Calculated properties

At the r²SCAN level, LiInSi2O6 clinopyroxene shows a phonon free energy F_ph(50 K) of 89 meV atom⁻¹, a phonon free energy F_ph(100 K) of 88 meV atom⁻¹, a phonon free energy F_ph(200 K) of 81 meV atom⁻¹, a phonon free energy F_ph(298 K) of 69 meV atom⁻¹, a phonon free energy F_ph(600 K) of -2 meV atom⁻¹ and a phonon free energy F_ph(1000 K) of -147 meV atom⁻¹.
At the r²SCAN level, Sr2AlIrO6 in Fm-3m shows a mean atomic volume of 11 Å³/atom.
At the r²SCAN level, NiV2S4 in #12 shows a compression modulus of 81 GPa.
According to r²SCAN, YCu2As2O4Se2 in #12 has a zz component of the Y electric-field-gradient tensor in its principal axis system of 3.26 ×10²¹ V/m², an electric field gradient asymmetry η at the yttrium nucleus of 0.42, a zz component of the Cu electric-field-gradient tensor in its principal axis system of 2.06 ×10²¹ V/m², an electric field gradient asymmetry η at the copper nucleus of 0.53, a magnitude of C_Q(Cu) of 11.0 MHz and a highest NQR transition frequency for Cu of 5.74 MHz.
At the r²SCAN level, FeCoAl4 in #141 (remark: the magnetic order is undecided) shows a magnetization M of 0.2 μB/atom.
When bulk Ta2Ge (phase not stated) is measured, the band gap is 0 eV (a metal, no gap). At the HSE06 level, the (101) surface of Ta2Ge in I4/mcm (8.0 Å film) shows a calculated bandgap energy of 0.0 eV.
At the r²SCAN level, RbAg3SeS in C2/m shows an average QTAIM charge of Rb of 0.82 e, an average QTAIM charge of Ag of 0.27 e, an average QTAIM charge of Se of -0.75 e and an average QTAIM charge of S of -0.88 e.
In the lab, Ba2MnS3 (Pnma) shows an ordered moment of 3.38 μB (orthorhombic Pnma, single crystal, for Mn, 4 K, single-crystal neutron diffraction). According to optB86b-vdW+U, Ba2MnS3 in Pnma (remark: not the ground state) has a maximum site-projected spin moment of 4.469 Bohr magnetons.